The electron affinity of Gd is 0.21 eV. The electron affinity of the Tb atom is 0.13 eV. The electron affinity of Dy is 0.015 eV. The electron affinity of Yb is not positive, as its atom forms no stable anion. Lu's electron affinity is 0.24 eV. The element Hf has an electron affinity of 0.18 eV.